CGe₂ [P4₂/ncm, No. 138]
functional: r²SCAN
net magnetic moment μ: 0.00 Bohr magnetons per atom

half-Heusler FeNbSb
functional: PBEsol
Voigt-Reuss-Hill Poisson ratio ν_VRH: 0.295
speed of sound (longitudinal, polycrystalline): 5.841 km/s
polycrystalline shear wave velocity: 3.148 km/s
Debye temperature from elastic wave velocities: 406.7 K
lab value: Debye temperature 375 K (polycrystal, calorimetric, C/T vs T² fit below 11 K)

Br₂InTl [Fm-3m, No. 225]
functional: r2SCAN+rVV10
crystal density: 6.52 g/cc
energy above the convex hull of competing phases: 25 meV/atom
E_coh per atom: 2.81 eV/atom

Ga₃GeH₃Si₂Sr₃ [R3, No. 146]
functional: PET-OMAD-S (machine-learned potential)
compression modulus: 51 GPa